DFT results

[PBEsol0+SOC] GeTiO4 (P21/c): calculated Eg^dir = 3.917 eV
[LAK] AgBr3 (R-3m): calculated Eg^dir = 0.751 eV
[GW (G0W0 from r2SCAN)] C2H4N2S2 (P21/c), under 1 GPa pressure: calculated Eg^dir = 4.101 eV
[GLLB-SC] NaLi2Rh3S6 (R-3), +1.6% axial strain along [0001] at fixed cross-section: calculated Eg^dir = 1.909 eV
[HSE06] CuScO2 (Pna21): calculated Eg^dir = 2.695 eV; vs experimental value: CuScO2 (3-layer polytype, R-3m): optical gap 3.88 eV (powder, UV-vis absorption spectra)
[GLLB-SC] Cd3HgZn2Te6 (P3m1): calculated Eg^dir = 0.692 eV
[r2SCAN] MgBe2S3 (Cc): calculated Eg^dir = 3.860 eV